Calculated properties

r2SCAN+U predicts that Sc₂VO₅ (Pna2₁) has a mean atomic volume of 11 Å3/atom. Measurements on Sc2VO5 (I-4) find a volume of 11.08 Å³/atom (296 K, diffraction).
r2SCAN predicts that Ba₃AgAu₂ (Cmmm) has a ⟨q_Bader⟩(Ba) of 1.20 e, a ⟨q_Bader⟩(Ag) of -1.01 e and a ⟨q_Bader⟩(Au) of -1.29 e.
r2SCAN shifted to the HSE06 gap predicts that CaLaPuN3 (P21/m) has a refractive index n (λ → ∞) of 2.94, an ε∞ of 8.62, an index of refraction n for 589 nm light of 3.60, a long-wavelength Δn of 0.093, a birefringence (λ = 589 nm) of 1.293 and a threshold energy for direct absorption of 1 per micrometer of 1.32 eV.
r2SCAN+rVV10 predicts that cubic Ag(100) on a monoclinic CuNbO₃(110) substrate (remark: this method failed a lab check: work of separation) has an interface separation energy of 0.883 J m⁻².
r2SCAN gives CuPdTeO₆ (C2/c) (at 300 K) a median heat-carrier speed in the least thermally conductive direction of 1.6 km s⁻¹ and a median relaxation time of heat-carrying phonons along the lowest-κ direction of 14 ps.
r2SCAN predicts that BaB₄O₇ (Pmn2₁) (remark: signs depend on the cell's orientation) has a linear EO (Pockels) coefficient r13 of -0.73 pm/V, a linear EO (Pockels) coefficient r51 of -0.50 pm/V, a linear EO (Pockels) coefficient r33 of 0.44 pm/V, a linear EO (Pockels) coefficient r23 of -0.29 pm/V and a linear EO (Pockels) coefficient r42 of -0.26 pm/V.
MS-B86bl gives a neutral native Sn interstitial in AuSn₂Sb (R3m) (28-atom cell) (remark: doubtful: the cell, or its vacuum, may be too small for this result) a DOS near EF (about ±0.4 eV) of 0.441 states/eV per atom.
r2SCAN+rVV10 predicts that Y4AuTeSe2 (P2/m) has a (ρλ)_max (worst transport axis) of 33.7 ×10⁻¹⁶ Ω m².
MACE-MPA-0 (machine-learned potential) gives a (11-20)-oriented surface of Ba₂MgSn₆ (P-3m1) (13.9 Å film) a γ_surf of 0.4 J m⁻².
r2SCAN gives YMoB₄ (Pbam) a static dielectric constant κ of 36.
r2SCAN shifted to the HSE06 gap gives MgSbF₆ (R-3) a theoretical absorption onset energy minus bandgap of 0.41 eV, a threshold energy for direct absorption of 10 per micrometer of 1.70 eV, a coefficient of direct absorption for 589 nm light of 0.20 per μm and a theoretical maximum power conversion efficiency of a 0.5 μm thick solar cell from direct absorption of 8.4 %.
r2SCAN predicts that Ca₂MgNi₄P₃ (P-4m2) has an ωp of 3.91 eV, an RMS Fermi velocity of 4.06 ×10⁵ m/s, an electrical resistivity times electron MFP of 13.6 ×10⁻¹⁶ Ω m², a minimum plasma energy ħω_p of 3.86 eV, a Drude plasma energy (maximum over directions) of 3.94 eV and a resistivity–mean free path product along the best axis of 12.7 ×10⁻¹⁶ Ω m².
r2SCAN predicts that AlSbO₄ (R32) has a mean atomic volume of 20 Å3/atom.
r2SCAN gives Ta₄Nb₅Rh₂ (C2/m) a formation energy per atom of -0.2 eV/atom.
r2SCAN predicts that Ag₂ZnInS₄ (I-4) has an In 5p electron count per atom (filled states) of 1.6, a S 3p electron count per atom (filled states) of 4.9 and an occupied S 3p band center relative to the Fermi level of -2.69 eV.
PBEsol gives Rh2FeAl (Fm-3m) an electrical resistivity at 300 K of 6 micro-ohm cm.
r2SCAN gives Sc₃CuGa₃Ge₂ (P-62m) an incompressibility of 96 GPa.
Stillinger-Weber (force field) predicts that Cd₆ZnS₂Se₅ (R3m) has a mean atomic volume of 26 Å3/atom.
r2SCAN predicts that CaYCuSeS₂ (Cmcm) has a theoretical VBM–CBM gap of 1.5 eV.
r2SCAN gives Zr3Ni4Si4 (Immm) a G of 117 GPa, a Young's modulus E of 289 GPa, a Poisson's ratio of 0.23, a mass density of 6.62 g cm⁻³, an inverse volume compressibility of 181 GPa and an AU of 0.07.
r2SCAN gives Ag₂Nb₄O₁₁ (R-3c) (remark: elastically unstable) a mass density of 6.15 g cm⁻³.
r2SCAN predicts that V₅Ge₃C (P6₃/mcm) has a mean atomic volume of 13 Å3/atom.
r2SCAN gives La6NiAg2 (P21/c) a mean atomic volume of 32 Å3/atom.
r2SCAN gives SrZr₂NbN₅ (C2/m) a mean atomic volume of 13 Å3/atom.